monoclinic AlGa5P2As4 [C2/m, #12] was studied in GFN1-xTB (tight binding), where its volume equals 18.7 Å³ per atom. orthorhombic MgAg2Cu [Fmmm, #69] was studied in SevenNet-l3i5 (machine-learned potential), where its volume equals 16.5 Å³ per atom. Within HSE06, BaMgAl3 [F222] is found to have a volume of 25.0 Å³ per atom. Within PET-OMAD-S (machine-learned potential), monoclinic CuInTeS [Cc, #9] is found to have a volume of 24.8 Å³ per atom. C4H10ClNO2 [P21/c] was studied in r²SCAN+rVV10, where its volume equals 8.7 Å³ per atom. Experiment gives C4H10ClNO2 (P21/c) a volume of 9.54 Å³/atom (150 K, diffraction). tetragonal HfTiAu2 [P4mm, #99] (at 7.5 GPa) was studied in r2SCAN, where its volume equals 17.3 Å³ per atom. orthorhombic Ta3Mn3Ir3Al2Tl [Imm2, #44] was studied in HSE06, where its volume equals 14.6 Å³ per atom. tetragonal LiAgB2O4 [I-4, #82] was studied in PBEsol, where its volume equals 8.4 Å³ per atom. Within r²SCAN+U, cubic Sr2ZnFeO6 [Fm-3m, #225] is found to have a volume of 11.6 Å³ per atom. B2 PtAl [Pm-3m, #221] was studied in AM05, where its volume equals 14.3 Å³ per atom. Within PBEsol, rhombohedral Ta2CoAl3 [R-3m, #166] is found to have a volume of 14.4 Å³ per atom. rhombohedral Al4BAs3Sb2 [R3m, #160] was studied in SG4, where its volume equals 23.3 Å³ per atom. monoclinic K2ErBiSe4 [P2/m, #10] was studied in r²SCAN+rVV10, where its volume equals 28.9 Å³ per atom. Within r2SCAN, tetragonal Mn15Co4Ga [P4/mmm, #123] is found to have a volume of 13.3 Å³ per atom. hexagonal Zr4Mo3Re2Tc3 [P-6m2, #187] was studied in r2SCAN, where its volume equals 17.6 Å³ per atom. orthorhombic Mg4BeSi10O25 [Cmme, #67] was studied in LDA, where its volume equals 13.8 Å³ per atom. monoclinic Sc2OSe2 [C2/m, #12] was studied in r2SCAN, where its volume equals 20.3 Å³ per atom. Within r²SCAN0, D0a NbNi3 is found to have a volume of 11.7 Å³ per atom. As measured, NbNi3 (Pmmn) has a volume of 12.32 Å³/atom (diffraction). Within PBEsol, orthorhombic Hf3BN2 [Immm, #71] is found to have a volume of 12.1 Å³ per atom. Within HSE06, MgMnMo2O8 [P2] (+1% biaxial strain in the (010) plane) is found to have a volume of 11.3 Å³ per atom. Within r2SCAN, orthorhombic PbSnSeS [Pmm2, #25] is found to have a volume of 27.4 Å³ per atom. Within LDA, CuAu-type copper gallium diselenide is found to have a volume of 21.5 Å³ per atom. Experiment gives CuGaSe2 (I-42d) a volume of 21.76 Å³/atom (293 K, diffraction). Within rVV10, C2Cl4N3P [Cmcm] (+1.5% biaxial strain in the (010) plane) is found to have a volume of 19.4 Å³ per atom. C3Te2 [Cmce] (at 2 GPa) was studied in rev-vdW-DF2, where its volume equals 20.3 Å³ per atom.